First-principles data

crystal & symmetry & case & functional & remark & result & expt. \\
\hline
SiO2(100) [P41212] deposited on rhombohedral BaTiO3(11-20) & - & - & r²SCAN+rVV10 & - & shortest distance across the interface 1.60 angstrom & - \\
AuCaGe2Pd & I-4m2 & - & r²SCAN & - & second-order elastic constant C11 141 GPa; second-order elastic constant C12 46.1 GPa; second-order elastic constant C13 77.6 GPa; second-order elastic constant C33 146 GPa; second-order elastic constant C44 29.5 GPa; second-order elastic constant C66 12.7 GPa & - \\
Mo2Pd3 & C2/m & - & r²SCAN & - & formation enthalpy 0.01 eV per atom & - \\
Mg23TeY6 & Fm-3m & - & r²SCAN & - & volume-normalised absorption cross-section of a small spherical particle in water over 400–700 nm 16 μm²/μm³; volume-normalised absorption cross-section of a small spherical particle in water over 700–1350 nm 4.2 μm²/μm³ & - \\
Ru2ZrGa & P4/mmm & - & r²SCAN & - & volume-normalised absorption cross-section of a small spherical particle in water over 400–700 nm 8.5 μm²/μm³; volume-normalised absorption cross-section of a small spherical particle in water over 700–1350 nm 6.4 μm²/μm³ & - \\
β-strontium cyanamide & - & Y on the Sr site & DD-RSH-CAM & - & (+1/−1) level relative to the valence band maximum 5.49 eV; (+1/−1) level's depth below the conduction band minimum 0.48 eV & - \\
LiNOSi & Pmmn & - & TASK & doubtful & harmonic average of the effective mass of holes over crystal directions 0.665 m_0 & - \\
SiO2 & Imma & - & SG4 & - & cell volume per atom 11.3 Å3/atom & SiO2 (P3121): volume 12.58 Å³/atom (diffraction) \\
Ca3In5Br12 & P-62m & - & r²SCAN+rVV10 & - & CIELAB lightness L* 46; CIELAB a* (+ red, − green) -1; b* value -5; CIE 1976 a,b chroma 5 & - \\
AsPSnZn & I212121 & - & r²SCAN & - & temperature derivative of the energy gap at 300 K -0.32 meV/K; zero-point renormalisation (ZPR) of Eg -54 meV; band gap renormalization at 300 K -118 meV; band gap shift ΔEg at 300 K relative to 0 K -64 meV; average electronic dielectric constant 11.90 & - \\
AlMn3 & Pmmm & - & r²SCAN & - & shear modulus of elasticity 63.9 GPa; Young's modulus E 153 GPa; Poisson's ratio 0.20; ρ_calc 5.73 g cm⁻³; bulk modulus (K) 84.5 GPa; universal anisotropy index A^U 3.7 & - \\
GaSn2Zn & P4/mmm & - & r²SCAN & - & plasma frequency ωp 10.35 eV; Fermi velocity vF (rms) 14.7 ×10⁵ m/s; figure of merit ρ0λ 7.07 ×10⁻¹⁶ Ω m²; minimum plasma energy ħω_p 10.00 eV; maximum plasma energy ħω_p 10.52 eV; figure of merit ρλ along the optimal transport axis 6.84 ×10⁻¹⁶ Ω m² & - \\
Ge2SrZn2 & I4/mmm & - & r²SCAN & - & average QTAIM atomic volume of Sr 18.9 Å³; average QTAIM atomic volume of Zn 16.7 Å³; average QTAIM atomic volume of Ge 24.4 Å³ & - \\
NiO6Y2Zn & R-3 & on the lattice of Y2PdZnO6 & DD-RSH-CAM & - & calculated direct band gap 3.358 eV & - \\
CeIn2La2 & Immm & - & PBEsol & - & formation enthalpy -0.32 eV per atom & - \\
Sc3N & P-3m1 & (10-10) surface & r²SCAN & - & γ_surf 1.46 J/m^2 & - \\